Computed values

hexagonal intermetallic Y<sub>2</sub>TiAu<sub>6</sub> (space group P6/mmm) by PBEsol+DMFT -> electronic heat capacity coefficient γ 23.400 mJ/(mol K²)
corundum-type V2O3 (space group R-3c), +1% biaxial strain in the (11-20) plane by PBEsol+DMFT -> electronic heat capacity coefficient γ 74.50 mJ/(mol K²)
orthorhombic intermetallic VRuAgAu (space group Pmmm) by PBEsol+DMFT -> electronic heat capacity coefficient γ 23.844 mJ/(mol K²)
orthorhombic cobalt aluminum germanide Co<sub>3</sub>Al<sub>2</sub>Ge<sub>2</sub> (space group Immm), on the lattice of Co3Ga2Ge2 by PBEsol+DMFT -> electronic heat capacity coefficient γ 8.295 mJ/(mol K²)
La2Co4AsP3 (space group Amm2) by PBEsol+DMFT -> electronic heat capacity coefficient γ 55.23 mJ/(mol K²)
scandium vanadium antimonide ScVSb, (001)-oriented film, about 13 Å thick (on the ordered crystal's own axes), with Y for the outermost Sc by PBEsol+DMFT -> electronic heat capacity coefficient γ 10.149 mJ/(mol K²)
trigonal intermetallic Co<sub>3</sub>Pt<sub>2</sub> (space group P-3m1), +0.75% biaxial strain in the (0001) plane by PBEsol+DMFT -> electronic heat capacity coefficient γ 92.20 mJ/(mol K²)
hcp titanium (Ti) by PBEsol+DMFT -> electronic heat capacity coefficient γ 2.587 mJ/(mol K²); vs measured: Sommerfeld coefficient = 3.5 mJ/(mol K²) (hex)
rhombohedral chromium diboride (CrB<sub>2</sub>) (space group R-3m), +2.4% biaxial strain in the (10-10) plane by PBEsol+DMFT -> electronic heat capacity coefficient γ 3.867 mJ/(mol K²); vs measured: CrB2 (P6/mmm): Sommerfeld coefficient = 12.99 mJ/(mol K²) (at a low temperature, from the heat capacity, on a single crystal)
tetragonal intermetallic ScZrRu<sub>2</sub> (space group P4/mmm) by PBEsol+DMFT -> electronic heat capacity coefficient γ 3.684 mJ/(mol K²)
trigonal NbSnSeTe<sub>3</sub> (space group P3m1) by PBEsol+DMFT -> electronic heat capacity coefficient γ 16.350 mJ/(mol K²)
tetragonal intermetallic Nb<sub>3</sub>Au (space group P4/mmm) by PBEsol+DMFT -> electronic heat capacity coefficient γ 9.184 mJ/(mol K²); vs measured: Nb3Au (A15, Pm-3n): Sommerfeld coefficient = 22.84 mJ/(mol K²)
cubic chromium nitride (CrN), (001) surface, 4.1 Å film by PBEsol+DMFT (remark: not the ground state) -> electronic heat capacity coefficient γ 17.846 mJ/(mol K²)
orthorhombic intermetallic MoCo<sub>2</sub> (space group Cmcm), at 20 GPa by PBEsol+DMFT -> electronic heat capacity coefficient γ 9.168 mJ/(mol K²)
rhombohedral intermetallic W<sub>4</sub>Mo<sub>3</sub> (space group R-3m), -2.4% biaxial strain in the (0001) plane by PBEsol+DMFT -> electronic heat capacity coefficient γ 8.295 mJ/(mol K²)
V3Al4 (space group Immm) by PBEsol+DMFT -> electronic heat capacity coefficient γ 21.854 mJ/(mol K²)